DFT results

When cubic Ti3Al2O [P4_132] is calculated with first-order quasi-harmonic phonons in HSE06 (with r²SCAN's k-mesh correction), the vibrationally corrected HSE06 volume V at T = 300 K is 13.62 Å3/atom and the fraction of the positive contribution to thermal expansion canceled by modes with negative Grüneisen parameters at 300 K (HSE06) is 0.00 %.
In the lab, AgGaO2 (Pna21) shows a volume of 13.59 Å³/atom (293 K, diffraction). We ran first-order quasi-harmonic phonons in HSE06 (with r²SCAN's k-mesh correction) on alpha-AgGaO2 [R-3m] and found that its vibrationally corrected HSE06 volume V at T = 300 K is 12.17 Å3/atom, its α_a(300 K) from HSE06 is 10.2 10⁻⁶/K, its coefficient of linear thermal expansion α_b along b at 300 K calculated with the HSE06 hybrid functional is 10.2 10⁻⁶/K, its thermal expansion coefficient along the c axis at 300 K (HSE06) is 4.4 10⁻⁶/K, its fraction of the positive contribution to thermal expansion canceled by modes with negative Grüneisen parameters at 300 K (HSE06) is 5 % and its HSE06 maximum directional coefficient of thermal expansion at 300 K is 10.2 10⁻⁶/K.